[HSE06] orthorhombic GaO8Sb2Tl [No. 65]: computed energy band gap = 2.12 eV
[optPBE-vdW] rhombohedral Cr2Ta5 [No. 166], -0.75% (0001) biaxial strain: computed energy band gap = 0.00 eV
[r²SCAN+rVV10] cubic AcAgCl6Fr2 [No. 225]: computed energy band gap = 3.77 eV
[r2SCAN] In4AlN4As [R3m], -2.4% uniaxial strain along [0001]: computed energy band gap = 0.00 eV
[HSE06] Hg2Zn4SeTe5 [P3m1]: computed energy band gap = 0.67 eV
[HSE06] AlSi8As [R3m]: computed energy band gap = 1.10 eV
[QSGW] rhombohedral LiNaO6Ta2 [No. 146], periodic 1/1 multilayer: computed energy band gap = 6.27 eV
[HSE12] trigonal Al5GaN5P [No. 156], +2% (0001) biaxial strain: computed energy band gap = 0.00 eV
[HSE12] orthorhombic MgO2Zn [No. 51]: computed energy band gap = 4.90 eV [expt.: Mg0.5Zn0.5O (alloy): band gap 4.5 eV (film)]
[HSE06] monoclinic Ge2Ni8Si [No. 12]: computed energy band gap = 0.00 eV
[rev-vdW-DF2] monoclinic Cl4Hf [No. 13], -1% (001) biaxial strain: computed energy band gap = 3.83 eV
[HSE06] cubic Ba2O6PbTi [No. 225]: computed energy band gap = 2.95 eV
[r²SCANh] K2SrTi10O22 [Cm]: computed energy band gap = 4.07 eV
[HSE06] shirokshinite (F2KMg2NaO10Si4): computed energy band gap = 7.27 eV
[r2SCAN] tetragonal Al4Au2Co3 [No. 139]: computed energy band gap = 0.00 eV
[HSE06] SiO2 [Pnma]: computed energy band gap = 8.21 eV [expt.: SiO2 (hexagonal, P3121): band gap 8.9 eV (direct)]
[DD-PBE0] monoclinic La4N2S3 [No. 15]: computed energy band gap = 2.73 eV
[r2SCAN] Ti2VGe6 [C222]: computed energy band gap = 0.00 eV
[r2SCAN] monoclinic O9P3Rh [No. 9]: computed energy band gap = 2.41 eV
[HSE06] monoclinic AgPuSeTe [No. 12]: computed energy band gap = 1.68 eV
[r²SCAN+rVV10] monoclinic Se2Ta [No. 12]: computed energy band gap = 0.27 eV [expt.: Se2Ta (P63/mmc): band gap 0 eV (a metal, no gap)]
[mBJ] Mg3ZnO4 [Pm-3m], at 5 GPa: computed energy band gap = 4.37 eV
[HSE06+D3(BJ)] triclinic C8H10N2O6 [No. 1], +2.4% [100] uniaxial strain: computed energy band gap = 4.38 eV
[r²SCAN+rVV10] tetragonal Co2NbSi2Ta [No. 115], ε_biax = +1.5% in the (001) plane, all other strains zero: computed energy band gap = 1.14 eV
[r²SCAN+rVV10] monoclinic BaPt2Sr3 [No. 12]: computed energy band gap = 0.00 eV
[DD-RSH-CAM] monoclinic Be2Br5ClCs2 [No. 8]: computed energy band gap = 7.70 eV
[HSE06] orthorhombic Ag2BaCrSe4 [No. 23]: computed energy band gap = 0.00 eV
[r2SCAN] cubic Ag3S4Ti [No. 215], in the TiAg3Se4 lattice: computed energy band gap = 0.00 eV
[HSE06] cubic Cu3NbPo4 [No. 215]: computed energy band gap = 1.16 eV
[HSE06] FeB-type SiTi: computed energy band gap = 0.00 eV [expt.: band gap 0 eV (metallic, no gap)]
[r2SCAN] cubic BaRuZn3 [No. 221]: computed energy band gap = 0.00 eV
[HSE06] La8ZnGa16O35 [C2/m]: computed energy band gap = 1.25 eV